DFT results

At the r2SCAN level, ScKSiS₄ (P2₁) shows a calculated min. direct gap of 2.62 eV.
At the HSE06 level, Nb2VMoSe6 (P6322) shows a calculated min. direct gap of 1.16 eV.
According to HSE06, Mo₃Al₄Mn₂BeMgO₁₆ (P3m1) has a calculated min. direct gap of 1.94 eV, a calculated E_g (with SOC) of 1.76 eV, a ρ of 4.86 g/cm3 and an energy above the lowest-energy combination of other phases of 56 meV atom⁻¹.
According to GW (G₀W₀@r2SCAN), Al₂Ca₃P₄ (C2/c) has a calculated min. direct gap of 2.36 eV, a quasiparticle renormalization factor Z at the VBM of 0.76 and a Z factor at the conduction band edge of 0.78.
According to r2SCAN, SnCuSbO₆ (P4₂nm) has a calculated min. direct gap of 1.10 eV and a calculated E_g (with SOC) of 0.96 eV.
According to PBE, α-BeH2 (Ibam) has a calculated min. direct gap of 5.44 eV.
According to HSE06, HgGdCsS₃ (Cmcm) has a calculated min. direct gap of 3.03 eV and a calculated E_g (with SOC) of 3.00 eV.
According to HSE06, ordered Mg₀.₇₅Hg₀.₂₅Po (P4̄3m) has a calculated min. direct gap of 0.89 eV.
At the r2SCAN+rVV10 level, TaPb₂Tl₃S₆ (C2/m) shows a calculated min. direct gap of 1.23 eV and a calculated E_g (with SOC) of 1.01 eV.
At the HSE06 level, H3PO3 (Pna21) shows a calculated min. direct gap of 9.10 eV and a calculated E_g (with SOC) of 9.03 eV.
At the HSE06 level, Zn₂CaF₆ (C2/m) shows a calculated min. direct gap of 7.39 eV and a calculated E_g (with SOC) of 6.88 eV.
According to GW (G₀W₀@r2SCAN), cubic WNiSr₂O₆ (Fm3̄m) has a calculated min. direct gap of 3.67 eV, a calculated E_g (with SOC) of 3.60 eV, a quasiparticle renormalization factor Z at the VBM of 0.67 and a Z factor at the conduction band edge of 0.77. In the lab, WNiSr2O6 (I4/m) shows a band gap of 3.3 eV (powder, UV-vis diffuse reflectance).
At the HSE06 level, Ag₂LiKI₄ (I222) shows a calculated min. direct gap of 3.39 eV, a calculated E_g (with SOC) of 2.25 eV and a calculated min. direct gap (incl. SOC) of 3.23 eV.
At the HSE06+D3 level, chalcopyrite-type ZnSiP₂ shows a calculated min. direct gap of 1.91 eV, a ρ of 3.50 g/cm3 and an energy above the lowest-energy combination of other phases of -148 meV atom⁻¹. Measurements on it find a smallest direct gap of 3.03 eV (80 K, thermoreflection) and a density of 3.39 g/cm³ (X-ray).
According to r2SCANh, Sn₂Ca₃O₇ (Cmc2₁) has a calculated min. direct gap of 4.46 eV, a ρ of 5.03 g/cm3 and an energy above the lowest-energy combination of other phases of 24 meV atom⁻¹.
At the HSE06 level, GaCdCsBr₄ (P2₁/m) shows a calculated min. direct gap of 3.64 eV and a calculated E_g (with SOC) of 3.62 eV.
At the HSE06 level, MgLa₂SiO₆ (R3̄) shows a calculated min. direct gap of 5.61 eV.
At the HSE06 level, HfU₂Tl₂Te₆ (C2/m) shows a calculated min. direct gap of 0.86 eV.
According to HSE06, Tl₄RbI₅ (Immm) has a calculated min. direct gap of 3.02 eV, a calculated E_g (with SOC) of 2.58 eV and a calculated min. direct gap (incl. SOC) of 2.58 eV.
At the HSE06 level, AmAl₃LaO₇ (P2₁) shows a calculated min. direct gap of 1.25 eV.
At the HSE06 level, MnCs₄As₂S₈ (P1̄) shows a calculated min. direct gap of 3.01 eV, a ρ of 3.30 g/cm3 and an energy above the lowest-energy combination of other phases of -15 meV atom⁻¹.
According to GW (G₀W₀@r2SCAN), SrGe₄O₉ (P321) has a calculated min. direct gap of 6.21 eV, a quasiparticle renormalization factor Z at the VBM of 0.78, a Z factor at the conduction band edge of 0.85, a calculated E_g (with SOC) of 6.19 eV and a calculated min. direct gap (incl. SOC) of 6.21 eV.
According to HSE06, C₅H₃Cl₂HgI₂N (C2/c) has a calculated min. direct gap of 3.43 eV, a calculated E_g (with SOC) of 3.03 eV and a calculated min. direct gap (incl. SOC) of 3.30 eV.
At the HSE06 level, Cs6MgTl6Sn6 (R-3) shows a calculated min. direct gap of 1.12 eV and a calculated E_g (with SOC) of 0.94 eV.